Measured properties

As measured, SrNbO3 (Pnma, 20 atoms per cell, diffraction) is found to have a unit cell volume of 261.4 Å³.
As measured, Pm2O3 (cubic C-type (bixbyite), Ia-3, Z = 16) is found to have a unit cell volume of 1327 Å³.
C7H5CuN5O3 (P-1, Z = 2, 293 K, diffraction) was studied experimentally, and its unit cell volume equals 467.1 Å³.
MoSCl3 (C2/c, 40 atoms per cell, 293 K, diffraction) was studied experimentally, and its unit cell volume equals 938.5 Å³.
BS2 (P21/c, 48 atoms per cell, diffraction) was studied experimentally, and its unit cell volume equals 1024 Å³.
As measured, K2FeCuC6N6 (Fm-3m, Z = 4, diffraction) is found to have a unit cell volume of 997 Å³.
GeS2 (P42/nmc, 6 atoms per cell, powder, Rietveld refinement) was studied experimentally, and its unit cell volume equals 132.1 Å³.
As measured, TiO2 (rutile, P42/mnm, Z = 2, powder, XRD Rietveld refinement) is found to have a unit cell volume of 62.74 Å³.
ZrO2 (tetragonal, P42/nmc, Z = 2) was studied experimentally, and its unit cell volume equals 67.1 Å³.
NdTeF (PbFCl type, P4/nmm, Z = 2) was studied experimentally, and its unit cell volume equals 147.9 Å³.
As measured, SrFe4Sb12 (Im-3, 34 atoms per cell, powder, X-ray diffraction) is found to have a unit cell volume of 773.9 Å³.
As measured, C (diamond, Fd-3m, 8 atoms per cell, 298 K) is found to have a unit cell volume of 44.74 Å³.
As measured, Cs2CuBr4 (Pnma, 28 atoms per cell, diffraction) is found to have a unit cell volume of 1044 Å³.
Tm4NiMg (F-43m, 96 atoms per cell, X-ray diffraction) was studied experimentally, and its unit cell volume equals 2422 Å³.
CaF2 (Fm-3m, Z = 4, diffraction) was studied experimentally, and its unit cell volume equals 163 Å³.
AlAsO4 (α-quartz structure, P3121, Z = 3, 373 K, diffraction) was studied experimentally, and its unit cell volume equals 245.4 Å³.
Na5P3O10 (C2/c, Z = 4, diffraction) was studied experimentally, and its unit cell volume equals 938.8 Å³.
As measured, SrMn5S6O24 (P-3, 108 atoms per cell, diffraction) is found to have a unit cell volume of 1387 Å³.
PrMo6S8 (rhombohedral, R-3, Z = 3, hexagonal axes) was studied experimentally, and its unit cell volume equals 820.4 Å³.
As measured, CoH20C4N2Cl4O4 (P-1, Z = 1, 100 K, diffraction) is found to have a unit cell volume of 344.9 Å³.
C14H18Cl4MoN2 (C2/m, 78 atoms per cell, 293 K, diffraction) was studied experimentally, and its unit cell volume equals 875.4 Å³.
As measured, BaBeF4 (Pnma, Z = 4, laboratory powder X-ray diffraction) is found to have a unit cell volume of 332.7 Å³.
CoReO4 (Cmmm, 12 atoms per cell) was studied experimentally, and its unit cell volume equals 127 Å³.
ZrBe2 (AlB2 type, P6/mmm, Z = 1) was studied experimentally, and its unit cell volume equals 41.07 Å³.